r²SCAN run on CaNiGa2 in Cmcm finished: C11 = 151 GPa, C12 = 38.5 GPa, C13 = 70.2 GPa, C22 = 82.8 GPa, C23 = 33.9 GPa, C33 = 122 GPa
PET-MAD-S 1.6 (machine-learned potential) run on Zr2Ru3In in P4/mmm finished: min. optical phonon freq. at Γ (imag. as negative) = 85.27 cm^-1
PBEsol run on orthorhombic LaTaO4, biaxially strained by +3% in the (100) plane, cell otherwise fixed finished: min. optical phonon freq. at Γ (imag. as negative) = 58.36 cm^-1
r²SCAN run on MgWNi14 in P4/mmm finished: magnetization M = 0.42 Bohr magnetons per atom
r²SCAN+rVV10 run on Sc2CBr2 in P-3m1 finished: V/N = 19.9 Å³ per atom
HSE06 run on C10H32CuN2O14P4 in P-1 finished: computed minimum direct band gap = 4.88 eV
r²SCAN+rVV10 run on Rb2Y2Se3S in P3m1 finished: density of states effective mass for electrons = 1.4 m0, CB effective density of states at 300 K = 4e+19 per cm³, energy separation between the two lowest conduction bands = 0.21 eV, hole effective mass mp* = 0.87 m0, density of states effective mass of holes = 2.1 m0, valence-band effective DOS at 300 K = 7.8e+19 per cm³
r²SCAN run on CaFe2AsN in Cmcm finished: formation enthalpy = -0.68 eV per atom
HSE06 run on LiVC2O6 in R-3 finished: maximum atom-resolved spin moment = 1.698 Bohr magnetons
r²SCAN run on CsRb2KS2 in P-4m2, +3.6% uniaxial strain along [100], other dimensions held finished: energy relative to the unstrained structure = 3.958 meV atom⁻¹, uniaxial tensile stress (negative in compression) = 0.868 GPa
r²SCAN+rVV10 run on K2AgCdCl5 in Cmc21 finished: E above hull = 18 meV atom⁻¹, atomisation energy per atom = 3.09 eV per atom, ρ = 3.45 g/cm3
r²SCAN run on Li8Ti12B32Cl in R-3m finished: magnetization M = 0.00 Bohr magnetons per atom
r²SCAN+U run on Y2Fe2O7 in Fd-3m (remark: metallic, and in good metals electrons carry most of the heat) finished: K/μ = 2.64, longitudinal sound velocity = 7.29 km/s, shear-wave speed cs = 3.66 km/s, average sound speed v_avg = 4.10 km/s, characteristic Debye temperature Θ = 542 K, κ_min = 1.6 W/m-K
r²SCAN run on Sr3Ca6Mg in P21/m finished: Mg-site Vzz = -0.45 ×10²¹ V/m², Mg quadrupolar asymmetry parameter ηQ = 0.51, magnitude of CQ(Mg) = 2.18 MHz, position of the highest-frequency peak in the magnesium NQR spectrum = 0.626 MHz
HSE06 run on TlV(SO4)2 in R-3 finished: max. abs. magnetic moment per V atom (within atomic spheres) = 1.58 Bohr magnetons
r²SCAN run on La2MgTiO6 in R-3 (remark: has imaginary modes; without LO-TO splitting) finished: highest phonon wavenumber at q = 0 (without LO–TO splitting) = 729 cm^-1; vs lab value: La2MgTiO6 (P21/c): highest zone-centre phonon = 722.2 cm⁻¹ (powder, Raman)
r²SCAN run on Ce2NpN2Se2 in C2/m finished: N-site Vzz = -0.65 ×10²¹ V/m², N quadrupolar asymmetry parameter ηQ = 0.25, magnitude of CQ(N) = 0.321 MHz, position of the highest-frequency peak in the nitrogen NQR spectrum = 0.261 MHz, Se-site Vzz = 1.32 ×10²¹ V/m², Se quadrupolar asymmetry parameter ηQ = 0.23
r²SCAN+rVV10 run on Cu (100) (Fm-3m) on a LiNbO3 (11-20) (R3c) substrate, coincidence cell 2 finished: smallest cross-interface atomic separation = 1.94 angstrom, dipole potential step across the interface = -0.213 eV
r²SCAN+rVV10 run on LaN (100) (Fm-3m) on a Si (110) (Fd-3m) substrate, coincidence cell 4 finished: work of separation per unit area = 1.43 J m⁻², smallest cross-interface atomic separation = 1.76 angstrom, dipole potential step across the interface = -2.80 eV
r²SCAN run on CsInVCl6 in P312, (11-20) slab, 9.8 Å thick film (remark: not the ground state; doubtful: the cell's symmetry or starting geometry may have kept it from a lower structure) finished: maximum atom-resolved spin moment = 2.453 Bohr magnetons
r²SCAN with HSE06 band edges run on BP (001) contacted by W2B (remark: this method failed its lab check) finished: n-type barrier height = 1.23 eV, p-type barrier height = 0.72 eV
r²SCAN run on Cu2SiO3 in Imm2 finished: V/N = 10.7 Å³ per atom
SOGGA11 run on LaLuAg2Cu2Zn6 in Imm2 finished: DOS near EF (about ±0.4 eV) = 0.472 states/eV per atom
r²SCAN run on pyrochlore Dy2Ti2O7 finished: average vibrational frequency of the dysprosium atoms = 109 cm^-1, average vibrational frequency of the titanium atoms = 276 cm^-1, average vibrational frequency of the oxygen atoms = 424 cm^-1